Calculations on SnSe:Na ([Na] = 10^19.95 cm⁻³, growth temperature 700 °C, anion share 1) with VASP (PBEsol with hybrid band edges) yield a log10 of the holes per cm³ of 20.01, a log10 of the solubility per cm³ of 20.44 and a supersaturation of -0.219 eV.

With r2SCAN+U, we obtain for monoclinic AlCo2LiO4 [Pc, monoclinic] a density of 4.09 g/cm³ and an energy above competing phases of 20 meV/atom.

With r2SCAN+rVV10, we obtain for hexagonal WCrSi4N8 [P-6m2, hexagonal] a largest atomic moment of 1.05 μB, a magnetisation of 0.00 T and a lead of parallel spins over the best other order of -71 meV per magnetic atom.

With optB86b-vdW, we obtain for 3R-WSe2 [R3m] a net moment of 0.00 μB per atom.

Calculations on MnO [P63/mmc] (start: HSE06) with G0W0@HSE06 yield a band gap by G0W0 from HSE06 of 2.83 eV, a least direct gap within one spin by G0W0 from HSE06 of 3.08 eV, a splitting of the conduction edge between the spins by G0W0 from HSE06 of 0.00 eV and a splitting of the valence edge between the spins by G0W0 from HSE06 of 0.00 eV. Measurements on MnO (Fm-3m) find a band gap of 3.7 eV.

With PBE+D3(BJ), we obtain for a freestanding sheet of trigonal VSeTe [P-3m1, trigonal] (2-layer) a cleavage energy of 0.60 J/m².

Calculations on trigonal InBPSb [P3m1, trigonal] with PET-OMAD-S (machine-learned potential) yield a shear modulus (Hill average) of 42.56 GPa, a Young's modulus (Hill average) of 107.1 GPa, an elastic constant C11 of 131.8 GPa, an elastic constant C12 of 41.59 GPa, an elastic constant C13 of 34.09 GPa and an elastic constant C33 of 187.1 GPa.

Calculations on β-HgS [F-43m] with PBE0 yield a calculated smallest direct gap of 1.148 eV. Experimentally, HgS (F-43m) has an optical gap of 0.54 eV (film, absorption edge from transmission and reflection).

With r²SCAN, we obtain for MnFe2CoB4 [Imm2] an energy of formation of -0.29 eV per atom.

With PBEsol, we obtain for Nb (+0.75% (001) biaxial strain) a density of states within about 0.2 eV of the Fermi level of 1.504 states/eV per atom, a mean Fermi velocity of 5.630 10⁵ m/s, a Drude plasma energy (mean over directions) of 9.332 eV, a Drude plasma energy (in the basal plane) of 9.280 eV, a Drude plasma energy (along c) of 9.435 eV and a resistivity times mean free path, ρλ (mean over directions) of 3.853 10⁻¹⁶ Ω m². Measurements on unstrained Nb (Im-3m) find a plasma energy of 7.21 eV (from infrared Drude fit, optical) and a product of resistivity and mean free path of 3.72 10⁻¹⁶ Ω m² (the material constant of Mayadas et al.).

With mBJ, we obtain for rhombohedral RhAgO2 [R-3m, rhombohedral] (with the lattice vectors of NaRhO2) a mean electron mass of 0.70 electron masses.

Calculations on hexagonal CrI3O9 [P63, hexagonal] with r2SCAN+rVV10 (remark: the magnetic order is undecided) yield a net moment of 0.23 μB per atom.